Computed values

ZnCoFe$_{4}$O$_{8}$ (F$\bar{4}$3m) | r2SCAN+U | compression modulus: 184 GPa
hollandite iridium dioxide | r²SCAN | compression modulus: 147 GPa
Al$_{5}$P$_{3}$Sb$_{2}$ (Imm2) | PET-OMat-S (machine-learned potential) | compression modulus: 65 GPa
TaNi2Al (Fm-3m) | HSE06 | compression modulus: 208 GPa
La$_{4}$Zn$_{3}$Si$_{5}$ (P$\bar{6}$m2) | r²SCAN | compression modulus: 82 GPa
NbRuAl$_{2}$ (P4/mmm) | GGA-PBEsol | compression modulus: 178 GPa
NaCl-type gallium(II) telluride | r²SCAN | compression modulus: 54 GPa [observed: GaTe (C2/m): bulk modulus = 30 GPa (lattice constants under pressure)]
Fe$_{6}$SnGe (P4/mmm) | MACE-MPA-0 (machine-learned potential) | compression modulus: 152 GPa
Ti$_{4}$WIn$_{3}$ (P4/mmm) | r²SCAN | compression modulus: 112 GPa
YAuSnS$_{3}$ (Cmcm) | r²SCAN | compression modulus: 48 GPa
Ti$_{6}$CrFe$_{5}$N$_{2}$ (P4mm) | r²SCAN | compression modulus: 148 GPa
Sr$_{3}$CuRhO$_{6}$ (C2/c) | r²SCAN | compression modulus: 109 GPa
CsFeP$_{2}$O$_{7}$ (cesium iron pyrophosphate) (P2$_{1}$/c) | r2SCAN+U | compression modulus: 62 GPa
TmPdAl (Pnma) | r²SCAN | compression modulus: 110 GPa
SrCaAg (C2/m) | r²SCAN | compression modulus: 22 GPa
PdPbS (Pca21) | GGA-PBEsol | compression modulus: 99 GPa
NiMnO2 (Pnnm) | r2SCAN+U | compression modulus: 176 GPa
Ca$_{3}$V$_{2}$O$_{3}$S$_{4}$ (P6$_{3}$) | r²SCAN | compression modulus: 60 GPa
La$_{4}$PtCu$_{3}$ (Pmm2) | MACE-MPA-0 (machine-learned potential) | compression modulus: 44 GPa
AuPb (P6$_{3}$/mmc) | r²SCAN | compression modulus: 68 GPa
MnTaSe4 (C2/m) | r2SCAN+rVV10 | compression modulus: 35 GPa
Fe3Sn (Pm-3m) | r²SCAN | compression modulus: 141 GPa
CdZn$_{3}$O$_{4}$ (I$\bar{4}$2m) | r²SCAN | compression modulus: 138 GPa
HfTiRh (P4/nmm) | r²SCAN | compression modulus: 164 GPa
Nb$_{2}$WSi$_{6}$ (C222) | GGA-PBEsol | compression modulus: 202 GPa
PbFCl-type strontium chlorofluoride | r²SCAN | compression modulus: 54 GPa [observed: bulk modulus = 61 GPa]
MgFe$_{2}$RuC (P4/mmm) | r²SCAN | compression modulus: 169 GPa
TaIr5Al4 (P4/mmm) | r²SCAN | compression modulus: 263 GPa
Ca11InSb9 (Iba2) | r2SCAN+rVV10 | compression modulus: 41 GPa
LiBa$_{3}$Zn$_{2}$Si$_{3}$ (P$\bar{6}$2m) | r2SCAN+rVV10 | compression modulus: 42 GPa
Sc$_{2}$NbAlB$_{8}$ (P6/mmm) | r²SCAN | compression modulus: 219 GPa
ilmenite-type NiMnO$_{3}$ | r2SCAN+U | compression modulus: 206 GPa